Simulation summary

Ba₂Ag₆InAl (C2/m, monoclinic) by r²SCAN -> permittivity at 633 nm (ε1) -9.5, permittivity at 633 nm (ε2) 13
AgFeV2O7 (P-1), (010) surface, ending in O over AgFeO2, O and O, from the bulk band edges by r2SCAN+U -> surface electron affinity 4.62 eV
aluminum thiophosphate (AlPS₄) (P222, orthorhombic) by r2SCAN+rVV10 -> volume 25.2 Å³/atom; vs experiment: volume 23.99 Å³/atom (diffraction)
VSe2 (Cmce) by r2SCAN+rVV10 -> nearest neighbours (V–Se) 2.49 Å